## CdS (R3̄m)
HSE06+D3 results
C33: 23.70 GPa
C44: 2.37 GPa
Poisson's ratio νH in the Hill approximation: 0.365
measured: CdS (P63mc): Poisson's ratio = 0.364 (isotropic average of measured elastic constants)

## CaInAlGe₂ (P3m1)
HSE results
C33: 83.19 GPa
C44: 27.85 GPa
Poisson's ratio νH in the Hill approximation: 0.247
aggregate compressional wave velocity VP: 4.594 km s⁻¹
transverse elastic wave velocity in the polycrystal: 2.662 km s⁻¹
θD from the mean sound velocity: 306.9 K

## rock-salt TiN (Fm-3m)
r²SCANh results
C33: 639 GPa
C44: 187 GPa
C66: 187 GPa
measured: C44 = 163 GPa (cubic)

## Sc₂Rh₄GaAl (P4/mmm)
GGA-PBEsol results
C33: 305.9 GPa
C44: 92.95 GPa
Poisson's ratio νH in the Hill approximation: 0.284
aggregate compressional wave velocity VP: 5.990 km s⁻¹
transverse elastic wave velocity in the polycrystal: 3.288 km s⁻¹
θD from the mean sound velocity: 447.1 K